MgCd2O3 [Cc], at 300 K / r2SCAN / lattice thermal conductivity: 8.0 W/(m·K) / κ_lat without phonon-isotope scattering: 8.2 W/(m·K) / κL at 100 nm grain size: 4.6 W/(m·K) / phonon thermal diffusivity Dph: 3.5 mm²/s / volumetric heat capacity at constant volume: 2.30 MJ/(m³ K) / heat-capacity-weighted anharmonic linewidth (% of frequency): 1.2
ordered KCd0.5Zn0.5F3 [#225] / HSE06 / theoretical smallest direct band-gap energy Eg,dir: 5.60 eV / theoretical SOC-corrected band gap: 5.60 eV
MgMn5O7F [R3m] / r2SCAN+U (remark: without LO-TO splitting) / highest-frequency Γ mode without LO–TO splitting: 604 1/cm
Bi2Ti6Zn [#189] / r2SCAN / Ti 3d PDOS at EF (states/eV/Ti atom): 0.85 / Zn 3d PDOS at EF (states/eV/Zn atom): 0.036 / Bi 6s PDOS at EF (states/eV/Bi atom): 0.003 / Bi 6p PDOS at EF (states/eV/Bi atom): 0.062
Bi2Se3 [#12] / r2SCAN+rVV10 (remark: without LO-TO splitting) / highest-frequency Γ mode without LO–TO splitting: 191 1/cm [expt.: Bi2Se3 (rhombohedral tetradymite, R-3m): highest zone-centre phonon = 178.2 cm⁻¹ (single crystal, 10 K, Raman scattering)]
SrTiSi3O9 [P-6c2] / r2SCAN / root-mean-square displacement of Sr along one axis at 0 K: 0.047 Å / root-mean-square displacement of Ti along one axis at 0 K: 0.039 Å / root-mean-square displacement of Si along one axis at 0 K: 0.041 Å / root-mean-square displacement of O along one axis at 0 K: 0.057 Å
C10H12Br4O [P21] / r2SCAN+rVV10 / hole eff. mass (b direction): 3.5 m_e / hole eff. mass (2° from ab-plane normal): 12 m_e / mh* (2° from a): 15 m_e
HfS2SnTe2 [#156], +1% [11-20] uniaxial strain / r2SCAN+D3(BJ) / frequency of the lowest Γ-point optical mode (negative values denote imaginary frequencies): 16.09 1/cm
half-Heusler MgNiSb [F-43m] / PBEsol + spin-orbit coupling / EPC constant λ: 0.26 / relative contribution of the three lowest phonon branches to λ: 40 % / Tc: 0.00 K / anisotropic superconducting transition temperature: 0.00 K / γ (with electron-phonon mass enhancement): 4.3 mJ/(K² mol of formula units) / D(EF) including both spins: 0.48 per eV per atom
Ca2GaPd6 [#12] / PBEsol / D(E) averaged from about 0.2 eV below to about 0.2 eV above EF: 0.376 states/eV per atom
Sr3Al3NbSi2O14 [P321], (11-21) surface / r2SCAN / E_surf: 1.24 J m-2
AgBr6Cs [#2] / r2SCAN+rVV10 / theoretical Eg: 0.28 eV